Calculated properties

Task: estimate the a learned potential, quasi-harmonic to first order, at constant pressure, on a structure that the potential relaxed and DFT didn't result for LuCo₄B₄ (P4₂/n, no. 86).
Answer: heat capacity at constant pressure at 300 K by a learned potential 171.9 J/(mol K)

Task: estimate the PBEsol, harmonic, at constant volume result for CsPd₂H (Fd-3m, no. 227).
Answer: PBEsol harmonic phonon heat capacity CV at 298 K 77.6 J/(mol K)

Task: estimate the a learned potential, harmonic, on a structure that the potential relaxed and DFT didn't result for Lu₆YOs₃ (P4/mmm, no. 123) (element: Y).
Answer: MLIP ratio of the top to the bottom of the first phonon gap (1 if gapless) 1, vibrational zero-point energy calculated with a machine learning force field 20.5 meV atom⁻¹, vibrational entropy at 298 K by a learned potential 426 J/(mol K) and Y phonon band center (MLIP) 95 cm-1

Task: estimate the PET-OMAD-S (machine-learned potential) result for Ir₃Ni (P-6m2, no. 187).
Answer: standard entropy at 298.15 K 135.16 J/(mol K)

Task: estimate the PBEsol result for InB₃P₄ (P-4m2, no. 115).
Answer: lowest optical phonon frequency at Γ (imaginary shown as negative) 67.72 cm-1, average linear thermal expansion coefficient at 300 K 2.591 ×10⁻⁶ K⁻¹, thermodynamic Grüneisen parameter γth at 300 K 0.490, Cp (300 K) 141.92 J/(mol K) and standard entropy at 298.15 K 131.84 J/(mol K)

Measurements on LiFeAs (P4/nmm) find a Sommerfeld coefficient of 9.99 mJ/(mol K²) (above the critical temperature, by relaxation calorimetry, on a single crystal).
Task: estimate the PBEsol+DMFT at 600 K with a fixed double counting, paramagnetic result for lithium iron arsenide (P-62m, no. 189) (double counting: fixed, kelvin: 600).
Answer: DMFT-calculated electronic gap of the paramagnet 0.0 eV, DMFT quasiparticle mass enhancement m*/mb 4.9, coefficient of the T-linear electronic heat capacity per formula unit in DMFT 60.3 mJ/(mol K²), max. long-lived local moment mz (DMFT, PM phase) 2.1 Bohr magnetons and maximum root-mean-square z component of the instantaneous local moment in DMFT 2.47 Bohr magnetons

Task: estimate the PET-MAD, harmonic (on a structure that the potential relaxed and DFT didn't) result for Na2Pd2O3 (P-1) (element: Pd).
Answer: MLIP ratio of the top to the bottom of the first phonon gap (1 if gapless) 1.12, vibrational zero-point energy calculated with a machine learning force field 57.0 meV atom⁻¹, vibrational entropy at 298 K by a learned potential 154.0 J/(mol K), harmonic heat capacity at 298 K by a learned potential 142.1 J/(mol K), Pd phonon band center (MLIP) 196 cm-1 and single-axis rms vibrational amplitude of palladium at 298 K with a machine learning interatomic potential 0.071 Å

Task: estimate the PBEsol result for Sn₃SiC₄ (P-43m, no. 215).
Answer: mean electronic dielectric constant ε∞ 9.267, average linear thermal expansion coefficient at 300 K 3.702 ×10⁻⁶ K⁻¹, thermodynamic Grüneisen parameter γth at 300 K 0.848, Cp (300 K) 139.84 J/(mol K), standard entropy at 298.15 K 137.44 J/(mol K) and long-wavelength refractive index n∞ averaged over polarisation directions 3.044

As measured, PbTe (Fm-3m) at ambient pressure has a linear thermal expansion coefficient of 19.8 10⁻⁶/K (300 K), a heat capacity of 50.5 J/(mol K) (298 K) and a standard entropy of 110 J/(mol K) (298 K). As measured, PbTe (rocksalt, Fm-3m) at ambient pressure has a Grüneisen parameter of 2.03 (temperature-independent value, diffraction).
Q: What does PBEsol give for rock-salt PbTe (Fm-3m) (at 2 GPa)?
A: The average linear thermal expansion coefficient at 300 K is 13.70 ×10⁻⁶ K⁻¹, the thermodynamic Grüneisen parameter γth at 300 K is 1.744, the Cp (300 K) is 50.32 J/(mol K) and the standard entropy at 298.15 K is 104.76 J/(mol K).

Task: estimate the PET-OMAD-S (machine-learned potential) result for Zn₄Te₃Se (P-43m, no. 215).
Answer: average linear thermal expansion coefficient at 300 K 7.915 ×10⁻⁶ K⁻¹, thermodynamic Grüneisen parameter γth at 300 K 0.818, Cp (300 K) 192.80 J/(mol K) and standard entropy at 298.15 K 320.40 J/(mol K)

Measurements on CaS (Fm-3m) at ambient pressure find a heat capacity of 47.4 J/(mol K) (300 K) and a standard entropy of 13.5 cal/(mol K) (crystalline solid, 298.15 K, low-temperature calorimetry). Measurements on CaS (rock salt, Fm-3m) at ambient pressure find a linear thermal expansion coefficient of 17 10⁻⁶/K (298 K).
Task: estimate the PBE result for rock-salt calcium sulphide (CaS) (Fm-3m, no. 225) (under 1 GPa).
Answer: average linear thermal expansion coefficient at 300 K 13.38 ×10⁻⁶ K⁻¹, thermodynamic Grüneisen parameter γth at 300 K 1.470, Cp (300 K) 46.92 J/(mol K) and standard entropy at 298.15 K 56.54 J/(mol K)

Q: What does PBEsol give for Ru₃OsAl₄ (Im-3m, no. 229)?
A: The average linear thermal expansion coefficient at 300 K is 7.755 ×10⁻⁶ K⁻¹, the thermodynamic Grüneisen parameter γth at 300 K is 1.878, the Cp (300 K) is 183.60 J/(mol K) and the standard entropy at 298.15 K is 207.84 J/(mol K).

Measurements on CsI (Pm-3m) find a linear thermal expansion coefficient of 50 10⁻⁶/K (cubic, single crystal), a Grüneisen parameter of 2 (expansion), a heat capacity of 51.87 J/(mol K) (298 K) and a standard entropy of 123.1 J/(mol K) (298 K).
Task: estimate the PET-OMAD-S (machine-learned potential) result for CsCl-type caesium iodide (CsI).
Answer: average linear thermal expansion coefficient at 300 K 44.20 ×10⁻⁶ K⁻¹, thermodynamic Grüneisen parameter γth at 300 K 1.779, Cp (300 K) 53.14 J/(mol K) and standard entropy at 298.15 K 123.00 J/(mol K)

Measurements on HfN (Fm-3m) find a linear thermal expansion coefficient of 6.9 10⁻⁶/K (cubic B1, 273 to 1273 K), a heat capacity of 40.4 J/(mol K) and a standard entropy of 45.66 J/(mol K) (298 K).
Task: estimate the PET-OMAD-S (machine-learned potential) result for rock-salt hafnium mononitride (HfN) (Fm-3m, no. 225).
Answer: average linear thermal expansion coefficient at 300 K 5.400 ×10⁻⁶ K⁻¹, thermodynamic Grüneisen parameter γth at 300 K 1.495, Cp (300 K) 39.42 J/(mol K) and standard entropy at 298.15 K 44.58 J/(mol K)

Q: What does PBEsol give for La₃PbTe₄ (Pm-3m, no. 221)?
A: The average linear thermal expansion coefficient at 300 K is 12.95 ×10⁻⁶ K⁻¹, the thermodynamic Grüneisen parameter γth at 300 K is 1.741, the Cp (300 K) is 203.36 J/(mol K) and the standard entropy at 298.15 K is 389.60 J/(mol K).

Q: What does PBEsol give for Ga₂AlSb₃ (I-4m2, no. 119)?
A: The lowest optical phonon frequency at Γ (imaginary shown as negative) is 49.31 cm-1, the average linear thermal expansion coefficient at 300 K is 5.690 ×10⁻⁶ K⁻¹, the thermodynamic Grüneisen parameter γth at 300 K is 0.663, the Cp (300 K) is 141.24 J/(mol K) and the standard entropy at 298.15 K is 221.82 J/(mol K).

Task: estimate the PBEsol, harmonic result for LiNbO3-type LiUO₃.
Answer: largest imaginary phonon frequency from PBEsol (shown as negative, 0 if none) 0 cm-1, minimum PBEsol ω_opt at Γ (< 0 if imaginary) 84 cm-1 and PBEsol harmonic phonon heat capacity CV at 298 K 102.0 J/(mol K)

Q: What does r²SCAN+rVV10, harmonic give for caesium telluride (Cs2Te) (Fm-3m, no. 225)?
A: The ω_upper/ω_lower of the lowest phonon gap (r2SCAN, 1 if none) is 1.12, the r2SCAN ZPE is 10.2 meV atom⁻¹ and the DFT (r2SCAN) vibrational entropy at T = 298 K is 180.9 J/(mol K).

Q: What does PET-OMAD-S (machine-learned potential) give for rhombohedral KO₃Nb (R3m, no. 160)?
A: The standard entropy at 298.15 K is 107.65 J/(mol K).

Q: What does r²SCAN, quasi-harmonic to first order, at constant pressure, with the electrons' part, if any give for Sn₃Si (F-43m, no. 216)?
A: The heat capacity at constant pressure at 300 K (r2SCAN) is 94.0 J/(mol K).

As measured, MgCO3 (R-3c) has a linear thermal expansion coefficient of 11 10⁻⁶/K (calcite), a Grüneisen parameter of 1.35 (single crystal, 298 K, thermodynamic, with Hill average bulk modulus), a heat capacity of 75.52 J/(mol K) (298 K) and a standard entropy of 65.7 J/(mol K) (magnesite, 298.15 K).
Task: estimate the PET-OMAD-S (machine-learned potential) result for magnesite (magnesium carbonate) (MgCO3) (R-3c, no. 167).
Answer: lowest optical phonon frequency at Γ (imaginary shown as negative) 212.1 cm-1, average linear thermal expansion coefficient at 300 K 9.668 ×10⁻⁶ K⁻¹, thermodynamic Grüneisen parameter γth at 300 K 1.152, Cp (300 K) 76.30 J/(mol K) and standard entropy at 298.15 K 65.25 J/(mol K)

Q: What does r²SCAN+rVV10, harmonic, at constant volume give for Cs₂PoI₆ (Fm-3m, no. 225) (element: Cs)?
A: The harmonic phonon specific heat Cph at 298 K using the r2SCAN functional is 222.3 J/(mol K).

Experimentally, MoO3 (orthorhombic, Pnma) has a heat capacity of 75 J/(mol K) (298 K).
Task: estimate the a learned potential, harmonic, at constant volume, on a structure that the potential relaxed and DFT didn't result for molybdic oxide (MoO3) (Ama2, no. 40).
Answer: harmonic heat capacity at 298 K by a learned potential 71.6 J/(mol K)

Task: estimate the r²SCAN+D4, harmonic result for Ta₂O₃Cl₄ (C2/m, no. 12).
Answer: ω_upper/ω_lower of the lowest phonon gap (r2SCAN, 1 if none) 1.14, r2SCAN ZPE 49.5 meV atom⁻¹ and DFT (r2SCAN) vibrational entropy at T = 298 K 260.1 J/(mol K)

Q: What does PET-OMAD-S (machine-learned potential) give for Cd₄Te₃Se (P-43m, no. 215)?
A: The average linear thermal expansion coefficient at 300 K is 3.524 ×10⁻⁶ K⁻¹, the thermodynamic Grüneisen parameter γth at 300 K is 0.366, the Cp (300 K) is 194.56 J/(mol K) and the standard entropy at 298.15 K is 374.08 J/(mol K).

Q: What does PET-OMAD-S (machine-learned potential) give for antifluorite dirubidium telluride (Rb2Te)?
A: The lowest optical phonon frequency at Γ (imaginary shown as negative) is 71.44 cm-1, the average linear thermal expansion coefficient at 300 K is 35.52 ×10⁻⁶ K⁻¹, the thermodynamic Grüneisen parameter γth at 300 K is 1.570, the Cp (300 K) is 77.91 J/(mol K) and the standard entropy at 298.15 K is 166.65 J/(mol K).

Task: estimate the PBEsol result for Cu₃InGa₂O₆ (C2/m, no. 12).
Answer: average linear thermal expansion coefficient at 300 K 5.848 ×10⁻⁶ K⁻¹, thermodynamic Grüneisen parameter γth at 300 K 0.922, Cp (300 K) 237.7 J/(mol K) and standard entropy at 298.15 K 266.3 J/(mol K)

Task: estimate the PBEsol result for Al₂PSb (P-4m2, no. 115).
Answer: lowest optical phonon frequency at Γ (imaginary shown as negative) 91.88 cm-1, average linear thermal expansion coefficient at 300 K 3.535 ×10⁻⁶ K⁻¹, thermodynamic Grüneisen parameter γth at 300 K 0.480, Cp (300 K) 87.72 J/(mol K) and standard entropy at 298.15 K 110.00 J/(mol K)

Q: What does PBEsol give for K₄Li₄TeS₃ (I4mm, no. 107)?
A: The mean electronic dielectric constant ε∞ is 3.981, the average linear thermal expansion coefficient at 300 K is 29.44 ×10⁻⁶ K⁻¹, the thermodynamic Grüneisen parameter γth at 300 K is 1.400, the Cp (300 K) is 284.8 J/(mol K), the standard entropy at 298.15 K is 384.4 J/(mol K) and the long-wavelength refractive index n∞ averaged over polarisation directions is 1.995.

Task: estimate the PET-OMAD-S (machine-learned potential) result for K₄ZnAsP (R3m, no. 160).
Answer: average linear thermal expansion coefficient at 300 K 30.07 ×10⁻⁶ K⁻¹, in-plane (⊥ c) coefficient of linear thermal expansion at 300 K 40.96 ×10⁻⁶ K⁻¹, c-axis coefficient of thermal expansion (CTE) at 300 K 8.278 ×10⁻⁶ K⁻¹, thermodynamic Grüneisen parameter γth at 300 K 1.288, Cp (300 K) 174.37 J/(mol K) and standard entropy at 298.15 K 307.02 J/(mol K)

Q: What does PET-OMAD-S (machine-learned potential) give for Ca₂Pd₂Mg (Immm, no. 71)?
A: The lowest optical phonon frequency at Γ (imaginary shown as negative) is 91.18 cm-1, the average linear thermal expansion coefficient at 300 K is 14.53 ×10⁻⁶ K⁻¹, the thermodynamic Grüneisen parameter γth at 300 K is 1.373, the Cp (300 K) is 121.05 J/(mol K) and the standard entropy at 298.15 K is 184.75 J/(mol K).

Task: estimate the r²SCAN, harmonic, at constant volume result for MgZr₃P₄ (Pm-3m, no. 221) (at: R).
Answer: harmonic phonon specific heat Cph at 298 K using the r2SCAN functional 179.2 J/(mol K)